Reported measurements

Task: give the experimental result for ScB2 (AlB2 type, P6/mmm, 3 atoms per cell).
Answer: volume of the conventional unit cell 30.15 Å³

Q: What volume of the conventional unit cell has been measured for CdH14C10N4 (P3221, Z = 3, 250 K, diffraction)?
A: 894.8 Å³.

Q: What volume of the conventional unit cell has been measured for GdAs (Fm-3m, 8 atoms per cell)?
A: 200.6 Å³.

Task: give the experimental result for Tc (hcp, P63/mmc, 2 atoms per cell, 298 K).
Answer: volume of the conventional unit cell 28.43 Å³

Task: give the experimental result for TbRu4P12 (filled skutterudite, Im-3, 34 atoms per cell).
Answer: volume of the conventional unit cell 518.5 Å³

Task: give the experimental result for Mo5SiB2 (D81, I4/mcm, 32 atoms per cell).
Answer: volume of the conventional unit cell 398.8 Å³

Q: What volume of the conventional unit cell has been measured for Sr2MgWO6 (I4/m, 20 atoms per cell, powder X-ray diffraction)?
A: 247.8 Å³.

Q: What volume of the conventional unit cell has been measured for Li6Zn3B4O12 (P-1, 50 atoms per cell, 296 K, diffraction)?
A: 501.8 Å³.